Computed values

Task: estimate the DFT-r2SCAN result for ordered AlP0.5Sb0.5 in Pmc2_1, No. 26 (ε_[001] = +2.4%, uniaxial) (remark: without LO-TO splitting).
Answer: ω_max(Γ) 404 cm-1

Task: estimate the MACE-MPA-0 (machine-learned potential) result for Mn4FeRu3Ni4Al4 in P-43m, No. 215 (remark: without LO-TO splitting).
Answer: ω_max(Γ) 339 cm-1

Q: What does PET-OMat-S+D3(BJ) (machine-learned potential) give for lithium yttrium chloride (LiYCl4) in C2/m, No. 12 (uniaxial ε_[010] = +2%, ε_⊥ = 0) (remark: without LO-TO splitting)?
A: The ω_max(Γ) is 305 cm-1.

Q: What does DFT-r2SCAN give for niobium arsenide (NbAs2) in C2/m, No. 12 (under biaxial strain of +0.5% in the (001) plane) (remark: without LO-TO splitting)?
A: The ω_max(Γ) is 286 cm-1.
Measurements on unstrained NbAs2 (monoclinic, C2/m) find a highest zone-centre phonon of 300 cm⁻¹ (single crystal, 10 K, polarized Raman scattering).

Q: What does DFT (LDA) give for cadmium tin telluride (Cd4SnTe5) in R-3m, No. 166 (remark: without LO-TO splitting)?
A: The ω_max(Γ) is 148 cm-1.

Q: What does HSE06+D3(BJ) give for C28H22O2S4 in P2_1/c, No. 14 (under an applied pressure of 0.5 GPa) (remark: doubtful: the cell isn't fully relaxed; without LO-TO splitting)?
A: The ω_max(Γ) is 3272 cm-1.

Q: What does vdW-DF-cx give for zero-dimensional perovskite Cs4PbBr6 (remark: without LO-TO splitting)?
A: The ω_max(Γ) is 122 cm-1.
Experiment gives Cs4PbBr6 (R-3c) a highest zone-centre phonon of 126 cm⁻¹ (film, Raman spectroscopy).

Task: estimate the DFT-r2SCAN result for Hf(SeO3)2 in P2_1/c, No. 14 (remark: without LO-TO splitting).
Answer: ω_max(Γ) 937 cm-1

Q: What does DFT-HSE06 give for the Ta-Pd compound TaPd5 in Cmmm, No. 65 (under biaxial strain of +0.8% in the (010) plane) (remark: without LO-TO splitting)?
A: The ω_max(Γ) is 214 cm-1.

Task: estimate the DFT-HSE06 result for ordered BaTe0.6S0.2Se0.2 in Cm, No. 8 (strained +5.4% in shear between [001] and [010]) (remark: without LO-TO splitting).
Answer: ω_max(Γ) 182 cm-1

Task: estimate the r2SCAN+rVV10 result for Cu2CdSnTe3Se in Cm, No. 8 (remark: without LO-TO splitting).
Answer: ω_max(Γ) 208 cm-1

Task: estimate the DFT-r2SCAN result for scandium aluminum nitride (ScAl2N3) in P3m1, No. 156 (under an applied pressure of 8 GPa) (remark: without LO-TO splitting).
Answer: ω_max(Γ) 828 cm-1

Task: estimate the DFT-HSE06 result for LiIn2SbTe2 in I-4m2, No. 119 (under biaxial strain of +1.5% in the (110) plane) (remark: without LO-TO splitting).
Answer: ω_max(Γ) 297 cm-1

Task: estimate the DFT-HSE06 result for Ba2HfS2Se2 in I4/mmm, No. 139 (under biaxial strain of +1.2% in the (001) plane) (remark: without LO-TO splitting).
Answer: ω_max(Γ) 319 cm-1

Q: What does DFT-r2SCAN give for Co3MnSe4 in P-43m (remark: without LO-TO splitting)?
A: The ω_max(Γ) is 277 cm-1.

Q: What does DFT-r2SCAN give for Rb3ZnF6 in P-1 (remark: without LO-TO splitting)?
A: The ω_max(Γ) is 447 cm-1.